| crystal | space group | case | method | remark | result | measured |
|---|---|---|---|---|---|---|
| Ag4Sn4Y3 | Immm | - | r²SCAN | - | orbital-resolved DOS at E_F for Y 4d (eV⁻¹ per Y atom) 0.40; orbital-resolved DOS at E_F for Ag 4d (eV⁻¹ per Ag atom) 0.040; orbital-resolved DOS at E_F for Sn 5s (eV⁻¹ per Sn atom) 0.013; orbital-resolved DOS at E_F for Sn 5p (eV⁻¹ per Sn atom) 0.18 | - |
| lithium (Li) | Im-3m | - | r²SCAN+D3(BJ) | - | second-order elastic constant C44 11.12 GPa; Poisson's ratio (Voigt–Reuss–Hill average) 0.360 | C44 = 8.8 GPa (298 K, EBSD-coupled nanoindentation), Poisson's ratio = 0.359 (bcc) |
| AgAuO2 | I4122 | - | HSE | - | calculated energy gap 0.57 eV | - |
| La2TiO5(001) (Pnma)/Sb2S3(100) (Pnma) | - | - | r²SCAN+rVV10 with HSE06 band edges | - | valence band discontinuity ΔE_v (positive if higher in La2TiO5) -1.95 eV; conduction band discontinuity ΔE_c (positive if higher in La2TiO5) 1.36 eV | - |
| Tb2ZrS5 | Pnma | - | r²SCAN | - | K_0 91 GPa | - |
| non-crystalline Ge24Sb38Se38 | - | - | r²SCAN+rVV10 | a learned potential made the glass; its conductivities tend to be high | Cahill–Pohl κ_min at 300 K 0.32 W/(m·K); Cahill-Pohl minimum thermal conductivity at high temperature 0.33 W/(m·K); longitudinal sound velocity 2.65 km/s; shear sound velocity 1.45 km/s | - |
| GeHf4N2 | Cmcm | - | r²SCAN | - | calculated energy gap including spin-orbit interaction 0.00 eV | - |
| Ni2InO4 | R-3m | - | HSE | - | average volume per atom 10.9 A^3/atom | - |
| stibnite antimony trisulfide | - | +4.5% biaxial strain in the (001) plane | r²SCAN+D4 | - | total energy per atom referenced to zero strain 17.89 meV per atom; average in-plane stress (tensile positive) 2.398 GPa | - |
| silver telluride (Ag2Te) | P212121 | - | PET-OMAD-S (machine-learned potential) | without LO-TO splitting | highest phonon wavenumber at q = 0 (without LO–TO splitting) 168 cm⁻¹ | - |
| Y3Mg2Au3 | P63/mcm | - | r²SCAN | - | width of the hyperbolic region 0.00 eV; mean imaginary part of the interband dielectric function from 800 to 2500 nm 35 | - |
| AsDyS | Pnma | - | r²SCAN + SOC | The undoped crystal's own electrons and holes change the coefficient by 10 μV/K or more up to 10¹⁹ per cm³ at 300 K, up to 10¹⁹ at 600 K and up to 10²⁰ at 900 K, and the second set's often at heavier doping and lower temperature too. Those values, of which some even have their sign reversed, hang on the gap, and on giving electrons and holes the same relaxation time. r2SCAN usually makes a gap too narrow. In the DFT code and without spin-orbit coupling, HSE06 gives these bands a gap of 0.03 eV | 300 K conductivity-to-relaxation-time ratio (undoped) 2.2 ×10¹⁸ per Ω m s; 600 K conductivity-to-relaxation-time ratio (undoped) 8.9 ×10¹⁸ per Ω m s; 900 K conductivity-to-relaxation-time ratio (undoped) 16 ×10¹⁸ per Ω m s | - |
| C10H10N2O4 | P21/c | - | r²SCAN | - | r²SCAN bandgap excluding SOC 2.29 eV | - |
| AsAtAu | P-1 | - | r²SCAN+rVV10 shifted to the HSE06 gap | - | refractive index for 589 nm light polarised at an angle of 24° to the b-axis 2.51; n(589 nm) at 5° from the a axis 4.69; n (λ = 589 nm, E at 15° to c) 5.87 | - |
| MnSc2Se4 | Fd-3m | - | r²SCAN | - | calculated energy gap 1.29 eV | - |
| K3BiSe3 | P213 | - | r²SCAN+rVV10 | - | DOS-weighted average of E − E_VBM over occupied Se 4p states -0.89 eV | - |
| rock-salt sodium fluoride | - | - | PBE0 | without LO-TO splitting | highest phonon wavenumber at q = 0 (without LO–TO splitting) 239 cm⁻¹ | highest zone-centre phonon = 250.5 cm⁻¹ |
| NiPdTi2 | Pm | - | r²SCAN | - | avg. Bader charge (Ti) 1.29 e; avg. Bader charge (Ni) -1.14 e; avg. Bader charge (Pd) -1.45 e | - |
| V5S2Se2 | I4/m | disordered solid solution | r²SCAN | The cell didn't keep the structure that is given, since the atoms of one kind of site moved 0.16 Å together, so its values are those of a distorted form | ΔE_f -0.96 eV atom⁻¹ | - |
| cubic calcium fluoride | - | lanthanum substituting for calcium adjacent to oxygen substituting for fluorine (La_Ca–O_F) | PBE0 | the host may rearrange around La_Ca–O_F(-2); the host may rearrange around La_Ca(-1) | pairing energy (positive = bound) for La_Ca (q = -1) + O_F (q = -1) ⇌ (La_Ca-O_F) (q = -2) 0.07 eV | - |
| Ga0.9Sc0.1TaO4 | P2/c | disordered solid solution | HSE | - | calculated energy gap including spin-orbit interaction 5.18 eV; calculated minimum direct band gap 5.48 eV; calculated E_g bowing factor 0.66 eV | - |
| silver chromium diselenide (AgCrSe2) | R3m | - | r²SCAN | - | electric field gradient (EFG) V_zz at silver nuclei -3.85 ×10²¹ V/m²; asymmetry parameter of the electric field gradient at Ag 0.00; electric field gradient (EFG) V_zz at chromium nuclei 0.91 ×10²¹ V/m²; asymmetry parameter of the electric field gradient at Cr 0.00; magnitude of the Cr quadrupole coupling constant 3.30 MHz; highest Cr NQR frequency 1.65 MHz | - |
| HfNbF6 | Fm-3m | +1% biaxial strain in the (111) plane | LDA | - | electronic DOS in a window of about ±0.2 eV centered on the Fermi energy 1.256 states/eV per atom | - |
| MoS2Se2Ta | P-6m2 | - | r²SCAN+rVV10 | metallic, and in good metals electrons carry most of the heat | B/G ratio 1.66; speed of sound (longitudinal) 3.73 km/s; shear wave velocity 2.16 km/s; mean sound velocity v_m 2.40 km/s; Debye temperature θ_D 262 K; minimum lattice thermal conductivity 0.61 W/(m·K) | - |
| Bi2OSe2 | Cmc21 | at 300 K | r²SCAN+rVV10 | - | phonon frequency at which cumulative κ_lat reaches 50% of the total 26 cm⁻¹; phonon frequency at which cumulative κ_lat reaches 90% of the total 119 cm⁻¹ | - |
| C8H16N2O8S2 | P-1 | -1% uniaxial strain along [001] | HSE06+D3 | - | calculated energy gap 4.80 eV | - |
| Hf2Ni2InBi | I-42d | at 300 K | r²SCAN | - | median mean free path (MFP) of heat-conducting phonons 75 nm; median group velocity v_g of the heat carriers 2.3 km/s; median phonon scattering time for heat-carrying modes 26 ps | - |
| Rb2PtI2Br4 | I4/mmm | - | r²SCAN+rVV10 | - | occupation n_4p per Br atom 5.4; DOS-weighted average of E − E_VBM over occupied Br 4p states -2.06 eV | - |
| BaCsSb | P63/mmc | temperature: 300 | HSE | - | highest principal lattice thermal conductivity at 300 K from the Peierls–Boltzmann equation with the HSE06 hybrid functional 0.67 W/(m·K); isotropic average of κ_l at 300 K in the absence of isotopic disorder (HSE06 Boltzmann transport calculation) 0.67 W/(m·K); relative weight of the four-phonon channel in the scattering of phonons that carry heat, from HSE06-based Boltzmann transport at 300 K 17.0 %; thermal-conductivity-weighted median phonon mean free path at 300 K from HSE06 BTE calculations 7.6 nm; lattice contribution to the a-axis thermal conductivity at 300 K (HSE06 + BTE) 0.67 W/(m·K); lattice thermal conductivity along the b axis at 300 K from the Boltzmann transport equation with HSE06 0.67 W/(m·K) | - |
| BS5Y6 | C2/m | - | r²SCAN | - | imaginary part of the interband dielectric function at 0.5 eV 13; imaginary part of the interband dielectric function at 0.75 eV 7.6; imaginary part of the interband dielectric function at 1 eV 4.2; imaginary part of the interband dielectric function at 1.25 eV 2.7; imaginary part of the interband dielectric function at 1.5 eV 3.7; imaginary part of the interband dielectric function at 2 eV 5.2 | - |
| magnesium telluromolybdate (MgMoTeO6) | P21212 | aluminum substituting for magnesium (Al_Mg) | r²SCAN+rVV10 with HSE06 band edges | further charges may be stable | (0/+1) level relative to the valence band maximum 3.18 eV; (0/+1) level's depth below the conduction band minimum 1.01 eV | - |
| Ge3Sm2Zn6 | P-62m | (10-10) surface, Ge-terminated, with Sm beneath | r²SCAN | - | surface energy per unit area 1.18 J m-2 | - |